Simulation summary

Calculations on Hf6NiSb2 [#189] with r2SCAN meta-GGA yield a volume of 20.4 Å³ per atom. Calculations on Zr2Nb2BiSb [#63] with DFT (PBEsol) yield a volume of 21.2 Å³ per atom. Calculations on ZnGa2Se4 [P-42m] with AM05 yield a volume of 23.8 Å³ per atom. Calculations on CrSe3 [#11] with r2SCAN+rVV10 yield a volume of 22.8 Å³ per atom. Calculations on CSe [Pnma] (at 0.5 GPa) with HSE06+D3 yield a volume of 29.0 Å³ per atom. Calculations on antipolar orthorhombic HfO2 with r2SCAN meta-GGA yield a volume of 11.1 Å³ per atom. Measurements on it find a volume of 11.04 Å³/atom (diffraction). Calculations on Sr3Pt2P3 [#63] with r2SCAN meta-GGA yield a volume of 22.7 Å³ per atom. With r2SCAN+rVV10, we obtain for Na2SrP2S6·8H2O [#15] a volume of 12.4 Å³ per atom. In experiments on Na2SrP2S6·8H2O (C2/c), the volume is 12.73 Å³/atom (223 K, diffraction). With r2SCAN meta-GGA, we obtain for CuGaF4 [#215] (P = 4 GPa) (remark: doubtful) a volume of 13.7 Å³ per atom. Calculations on MgHf2Cu6 [P6/mmm] with r2SCAN meta-GGA yield a volume of 14.7 Å³ per atom. Calculations on Hf3PtSe8 [P-3m1] with r2SCAN+D3(BJ) yield a volume of 24.3 Å³ per atom. Calculations on X1-La2SiO5 with HSE06 hybrid DFT yield a volume of 14.7 Å³ per atom. With r2SCAN meta-GGA, we obtain for ZrAs2O7 [#14] a volume of 16.0 Å³ per atom. Calculations on Zn3N2 [Ia-3] with r2SCAN meta-GGA yield a volume of 11.5 Å³ per atom. With HSE06 hybrid DFT, we obtain for ordered MnSn0.5Ge0.5 [#107] ((001) biaxial strain, ε = +1%) a volume of 14.9 Å³ per atom. Calculations on Nb3Ru [#123] with PET-OMAD-S (machine-learned potential) yield a volume of 16.4 Å³ per atom.